First-principles data

At the DD-RSH-CAM level, Sr2SiS4 in P21/m shows a bandgap calculated with the DD-RSH-CAM functional of 4.79 eV. When Sr2SiS4 (P21/m) is measured, the band gap is 4.35 eV (monoclinic P21/m, powder, diffuse reflectance).